DFT results

Q: What does DFT (LDA) give for B2 RuGa (Pm-3m) (pressure: 1.5 GPa)?
A: The volume is 13.0 Å³ per atom.
Experimentally, RuGa (Pm-3m) at ambient pressure has a volume of 13.64 Å³/atom (diffraction).

Task: estimate the rev-vdW-DF2 result for YThTeBr5 (Pm).
Answer: volume 30.4 Å³ per atom